Simulation summary

Calculations on V2Cs2HF5 (P4/mmm) with r²SCAN+U yield a maximum atomic magnetic moment μ_max of 2.19 μ_B, a μ0M of 0.00 T and an energy of the lowest non-ferromagnetic order relative to the ferromagnetic state of -32 meV per magnetic atom.
Calculations on CoAs2O6 (P-31m) with DFT (r2SCAN) yield a maximum atomic magnetic moment μ_max of 2.63 μ_B, a μ0M of 0.00 T and an energy of the lowest non-ferromagnetic order relative to the ferromagnetic state of -12 meV per magnetic atom. Experimentally, CoAs2O6 (P-31m) has an ordered moment of 2.66 μB (for Co, low-temperature neutron powder diffraction).